{"formula": "YMnC2", "sg": "Amm2, #38", "xc": "r²SCAN", "states at the Fermi level per eV per atom of its element (Y 4d)": 0.34, "states at the Fermi level per eV per atom of its element (Mn 3d)": 0.53, "states at the Fermi level per eV per atom of its element (C 2p)": 0.11}
{"formula": "CuMgAlTe3", "sg": "P222, #16", "xc": "r²SCAN+rVV10", "calculated least direct gap [eV]": 1.45}
{"formula": "ZrAgGa", "sg": "F-43m, #216", "xc": "GGA-PBEsol", "volume [Å³ per atom]": 19.9}
{"formula": "CoPdO3", "sg": "R3", "case": "R3 order with 62% unlike pairs", "xc": "DFT-LDA", "remark": "doubtful: it includes the strain energy of another functional's geometry", "energy relative to the R-3 order [meV/atom]": 36.22}
{"formula": "cristobalite-type BPO4", "sg": "I-4, #82", "experimental value": "electronic permittivity = 2.7 (tetragonal I-4, single crystal, in the basal plane, 300 K, FTIR reflectivity)", "xc": "r²SCAN", "strongest Raman line [cm-1]": 483, "strongest Raman line percent of area": 59, "strongest Raman line efficiency [×10⁻⁹ per cm per sr]": 64, "total Raman efficiency [×10⁻⁹ per cm per sr]": 110, "mean electronic permittivity": 2.53}
{"formula": "β-NaTiO(PO4)", "xc": "r²SCAN", "electron density of states mass [m_e]": 18, "effective density of conduction states at 300 K [per cm³]": 1.9e+21, "distance to the next conduction band [eV]": 0.00, "hole mass [m_e]": 13, "hole density of states mass [m_e]": 9.5, "effective density of valence states at 300 K [per cm³]": 7.3e+20}
{"formula": "Zr3TiO", "sg": "Pm-3m, #221", "xc": "r²SCAN", "nearest neighbours (Zr–O) [Å]": 2.24, "nearest neighbours (Zr–Ti) [Å]": 3.17}
{"formula": "AgHg2GaTe4", "sg": "I-4, #82", "xc": "r²SCAN+rVV10", "volume [Å³ per atom]": 32.4}
{"formula": "Cs2Ce2CrSe6", "sg": "C2/m, #12", "xc": "r²SCAN+rVV10", "site moments (Ce) [μB]": 0.61, "site moments (Cr) [μB]": 2.97}
{"formula": "LuYO3", "sg": "Pnma, #62", "xc": "r²SCAN", "remark": "has imaginary modes", "most imaginary phonon frequency [cm-1]": -63, "highest phonon frequency [cm-1]": 657}
{"formula": "ordered Hf0.5Zr0.5Cu3", "sg": "Pmm2, #25", "xc": "r²SCAN", "field gradient Vzz (Hf) [×10²¹ V/m²]": 11.3, "field gradient's asymmetry (Hf)": 0.62, "quadrupole coupling size (Hf) [MHz]": 922, "highest NQR line (Hf) [MHz]": 190, "field gradient Vzz (Zr) [×10²¹ V/m²]": 5.22, "field gradient's asymmetry (Zr)": 0.64}
{"formula": "Ba2NbO(PO4)2F", "sg": "P21, #4", "xc": "r²SCAN", "largest Pockels coefficient [pm/V]": 1.51, "largest n3r [pm/V]": 7.67, "largest n3r over the permittivity along the field [pm/V]": 0.75}
{"formula": "TaAg", "sg": "Pm-3m", "xc": "RPA@r²SCAN", "energy of formation [eV per atom]": 0.63}
{"formula": "BaMg9Au2", "sg": "I41/amd, #141", "xc": "r²SCAN", "volume [Å³ per atom]": 23.3}
{"formula": "Y3MnCo8", "sg": "R3m, #160", "xc": "r²SCAN", "plasma frequency [eV]": 2.85, "rms Fermi velocity [×10⁵ m/s]": 2.44, "resistivity times mean free path [×10⁻¹⁶ Ω m²]": 17.8, "lowest plasma frequency [eV]": 2.39, "highest plasma frequency [eV]": 3.06, "resistivity times mean free path along best axis [×10⁻¹⁶ Ω m²]": 15.4}
{"formula": "ScCoGa2Al11", "sg": "P4mm", "xc": "GGA-PBEsol", "energy of formation [eV per atom]": -0.21}